Simulation summary

Sr2LaF8 in No. 71 was studied in r2SCAN meta-GGA, where its phonon entropy S_ph(50 K) equals 26 J/(mol K), its phonon entropy S_ph(100 K) equals 92 J/(mol K), its phonon entropy S_ph(200 K) equals 220 J/(mol K), its phonon entropy S_ph(298 K) equals 315 J/(mol K), its phonon entropy S_ph(600 K) equals 496 J/(mol K) and its phonon entropy S_ph(1000 K) equals 635 J/(mol K).
Within PBEsol+DMFT, CrCo5 in No. 38 is found to have a γ of 40.692 mJ/(mol K²).
LaHfZrIr2 in I-4m2 was studied in r2SCAN meta-GGA, where its energy above the convex hull equals 1 meV atom⁻¹, its E_coh per atom equals 6.93 eV per atom, its electronic DOS g(E_F) equals 0.75 per eV per atom, its Sommerfeld parameter γ from the bare DOS at E_F equals 8.80 mJ/(mol K²), its D_calc equals 11.64 g/cc and its ΔE_f with SOC equals -0.882 eV per atom.
double perovskite Ba2ScSbO6 was studied in PBEsol, harmonic, at constant volume, where its harmonic lattice specific heat at 298 K computed with the PBEsol functional equals 204 J/(mol K).
ZrPd5Au6 in No. 71 was studied in r2SCAN meta-GGA, where its energy above the convex hull equals 44 meV atom⁻¹, its E_coh per atom equals 4.21 eV per atom, its electronic DOS g(E_F) equals 0.40 per eV per atom, its Sommerfeld parameter γ from the bare DOS at E_F equals 11.2 mJ/(mol K²), its D_calc equals 15.07 g/cc and its ΔE_f with SOC equals -0.326 eV per atom.
Ru2RhAg in No. 47 was studied in DFT (PBEsol), where its lowest zone-centre optic mode frequency (negative when imaginary) equals 118.2 1/cm, its direction-averaged CLTE at 300 K equals 8.591 10⁻⁶/K, its Grüneisen parameter at 300 K equals 2.036, its molar heat capacity at constant pressure and 300 K equals 99.56 J/(mol K) and its S_298.15 equals 134.52 J/(mol K).
Within r2SCAN meta-GGA, Ca4Ag3Zn in No. 25 is found to have an energy above the convex hull of 6 meV atom⁻¹, an E_coh per atom of 2.59 eV per atom, an electronic DOS g(E_F) of 0.55 per eV per atom, a Sommerfeld parameter γ from the bare DOS at E_F of 10.40 mJ/(mol K²) and a D_calc of 4.28 g/cc.
Au5Sn2Sb2 in No. 12 was studied in r²SCAN+rVV10, where its energy above the convex hull equals 116 meV atom⁻¹, its E_coh per atom equals 3.47 eV per atom, its electronic DOS g(E_F) equals 0.35 per eV per atom, its Sommerfeld parameter γ from the bare DOS at E_F equals 7.56 mJ/(mol K²), its D_calc equals 11.47 g/cc and its ΔE_f with SOC equals 0.038 eV per atom.
LaNi2Si2N in No. 123 was studied in PBEsol+DMFT, where its γ equals 3.408 mJ/(mol K²).
pseudobrookite-type magnesium dititanate (MgTi2O5) was studied in r2SCAN meta-GGA, where its phonon entropy S_ph(50 K) equals 3.2 J/(mol K), its phonon entropy S_ph(100 K) equals 21.6 J/(mol K), its phonon entropy S_ph(200 K) equals 75.2 J/(mol K), its phonon entropy S_ph(298 K) equals 126.4 J/(mol K), its phonon entropy S_ph(600 K) equals 243.2 J/(mol K) and its phonon entropy S_ph(1000 K) equals 339.2 J/(mol K). Experimentally, MgTi2O5 (Cmcm) has a standard entropy of 125 J/(mol K) (polycrystal, 298 K, PPMS calorimetry 2-300 K).
MgSc2HfTe6 in No. 162 was studied in r²SCAN+rVV10, harmonic, where its ratio of upper to lower edge energy of the lowest-energy phonon gap with the r2SCAN meta-GGA (taken as 1 if gapless) equals 1.08, its DFT-r2SCAN zero point energy equals 24.1 meV atom⁻¹ and its lattice vibrational entropy (r2SCAN, T = 298 K) equals 401 J/(mol K).
Within r2SCAN meta-GGA, IrPt2 in P-3m1 is found to have an energy above the convex hull of 62 meV atom⁻¹, an E_coh per atom of 6.10 eV per atom, an electronic DOS g(E_F) of 1.46 per eV per atom, a Sommerfeld parameter γ from the bare DOS at E_F of 10.32 mJ/(mol K²), a D_calc of 21.61 g/cc and a ΔE_f with SOC of 0.061 eV per atom.
Within r²SCAN+rVV10, TlEu2Se3 in No. 71 is found to have an energy above the convex hull of 5 meV atom⁻¹, an E_coh per atom of 4.28 eV per atom, an electronic DOS g(E_F) of 1.15 per eV per atom, a Sommerfeld parameter γ from the bare DOS at E_F of 16.26 mJ/(mol K²), a D_calc of 7.15 g/cc and a ΔE_f with SOC of -1.726 eV per atom.
Si0.586C0.241N0.172:H glass (13 at.% H, ρ = 2.253 g/cm³) was studied in r²SCAN+rVV10 (remark: a learned potential made the glass), where its vibrational entropy at 300 K equals 1.41 k_B per atom and its zero-point vibrational energy equals 110 meV atom⁻¹.
ThIrSi3 in No. 107 was studied in r2SCAN meta-GGA, where its energy above the convex hull equals 0.0 meV atom⁻¹, its E_coh per atom equals 6.27 eV per atom, its electronic DOS g(E_F) equals 0.35 per eV per atom, its Sommerfeld parameter γ from the bare DOS at E_F equals 4.20 mJ/(mol K²), its D_calc equals 9.54 g/cc and its ΔE_f with SOC equals -0.853 eV per atom.
Ti12CuSn3 in No. 47 was studied in r2SCAN meta-GGA, where its energy above the convex hull equals 35 meV atom⁻¹, its E_coh per atom equals 4.61 eV per atom, its electronic DOS g(E_F) equals 0.98 per eV per atom, its Sommerfeld parameter γ from the bare DOS at E_F equals 37.0 mJ/(mol K²), its D_calc equals 5.93 g/cc and its ΔE_f with SOC equals -0.245 eV per atom.
L10 CoNi was studied in r2SCAN meta-GGA, where its phonon entropy S_ph(50 K) equals 2.2 J/(mol K), its phonon entropy S_ph(100 K) equals 12.4 J/(mol K), its phonon entropy S_ph(200 K) equals 36.0 J/(mol K), its phonon entropy S_ph(298 K) equals 53.4 J/(mol K), its phonon entropy S_ph(600 K) equals 86.6 J/(mol K) and its phonon entropy S_ph(1000 K) equals 111.8 J/(mol K).
Within r2SCAN meta-GGA, Mn4BiSb3 in No. 25 is found to have an energy above the convex hull of 3 meV atom⁻¹, an E_coh per atom of 3.04 eV per atom, an electronic DOS g(E_F) of 0.40 per eV per atom, a Sommerfeld parameter γ from the bare DOS at E_F of 7.60 mJ/(mol K²), a D_calc of 7.39 g/cc and a ΔE_f with SOC of -0.176 eV per atom.
Within PBEsol+DMFT, Mo5Ge3 in No. 140 (uniaxial strain ∥ [001]: -1.5%) is found to have a γ of 12.664 mJ/(mol K²).
Within PBEsol+DMFT, a (110) slab of Co2NiGa3 in No. 123 (film thickness 3.9 Å) is found to have a γ of 65.94 mJ/(mol K²).
Cu3ZnNi4O12 in No. 204 was studied in r²SCAN+U, where its energy above the convex hull equals 156 meV atom⁻¹, its electronic DOS g(E_F) equals 0.18 per eV per atom, its Sommerfeld parameter γ from the bare DOS at E_F equals 8.6 mJ/(mol K²) and its D_calc equals 6.30 g/cc.
C11b niobium disilicide (NbSi2) in No. 139 (+4.5% [100]/[001] shear strain) was studied in PBEsol+DMFT, where its γ equals 2.301 mJ/(mol K²). In experiments on unstrained NbSi2 (P6222), the Sommerfeld coefficient is 3.45 mJ/(mol K²) (low-temperature specific heat).
Within r2SCAN meta-GGA, TaCo3B2 in Imma is found to have an energy above the convex hull of 39 meV atom⁻¹, an E_coh per atom of 6.13 eV per atom, an electronic DOS g(E_F) of 0.48 per eV per atom, a Sommerfeld parameter γ from the bare DOS at E_F of 6.84 mJ/(mol K²), a D_calc of 10.91 g/cc and a ΔE_f with SOC of -0.381 eV per atom.
Within r2SCAN meta-GGA, Zr6Al2S in No. 14 is found to have an energy above the convex hull of 101 meV atom⁻¹, an E_coh per atom of 5.51 eV per atom, an electronic DOS g(E_F) of 0.86 per eV per atom, a Sommerfeld parameter γ from the bare DOS at E_F of 18.36 mJ/(mol K²) and a D_calc of 5.53 g/cc.